First-principles data

formula; symmetry; case; experiment; theory; remark; result
PdFeSb; P4/nmm; spiral magnetic structure, 90° turn angle; -; HSE06; doubtful; total energy with respect to the ferromagnetically initialised state 154.4 meV per Fe atom
a-In–Sn–Se (14 at.% In, 8 at.% Sn and 78 at.% Se); -; -; -; r2SCAN+rVV10; a learned potential made the glass; "volumetric mass density 4.953 g/cm³; Young's modulus of elasticity 20.945 GPa; average atomic coordination 2.877; mean nearest-neighbour bond distance 2.585 Å; formation energy -0.224 eV per atom"
Zr3SiC (010); Cmcm; terminated by a half layer of Si, with 2 Zr beneath; -; r²SCAN; -; surface formation energy 1.97 J/m2
BaSi2O5; Pnma; -; -; HSE06; -; theoretical minimum direct band gap 6.79 eV
NbTeSeI2; C2/m; -; -; r2SCAN+rVV10 shifted to the HSE06 gap; -; "RI (long-wavelength limit) 2.85; high-frequency dielectric constant 8.10; refractive index at 589 nm 3.22; Δn(λ → ∞) 0.291; Δn at 589 nm 0.612; optical absorption edge at 1 μm⁻¹ (direct transitions only) 1.61 eV"
Sc2BaAs2; I4/mmm; -; -; PBEsol; without LO-TO splitting; maximum zone-center phonon frequency (no LO-TO splitting) 292 cm⁻¹
ScCs2Cl5; P4/mmm; -; -; PET-OMat-S (machine-learned potential); -; volume 37.5 Å³/atom
calcium iridate; R-3; -; -; r²SCAN; -; abs(m_spin) on Ir (SOC) 0.40 μB
Al2Ca2Te5; P-3m1; (0001)-plane biaxial strain: +0.8%; -; HSE06+D3; -; out-of-plane strain ε_⊥ for the (0001) orientation -0.500 %
CoC8O4F4·4H2O; P-1; -; -; r2SCAN+U+rVV10; -; mean combined spin moment of each Co atom and the polarization it induces 3 μB
PtSnTi2S8; P3m1; -; -; PBEsol+U+SOC; doubtful: the gap is so narrow that the bands may be crossed or inverted; theoretical energy gap 0.14 eV
1T-zirconium diselenide; -; -; smallest direct gap 1.61 eV; PBE0; -; theoretical minimum direct band gap 2.51 eV
FeCa3N3; P63/m; -; -; r²SCAN; -; bulk modulus K 85 GPa
GaIn3Se2S2; R3m; -; -; r2SCAN+D3(BJ)-ATM; -; softest optical mode frequency at q = 0 (negative if unstable) 18.24 cm⁻¹
tungsten pentachloride; C2/m; -; -; HSE06; -; theoretical energy gap 1.38 eV
D022 zirconium trialuminide; -; -; -; r²SCAN; -; "ħω_p (intraband, unscreened) 4.74 eV; minimum unscreened ħω_p over polarizations 4.51 eV; ħω of the lowest plasmon 16.31 eV; solar absorptivity of the opaque material 48 %; daylight transmission at 10 nm thickness 19 %; hyperbolic window width 0.00 eV"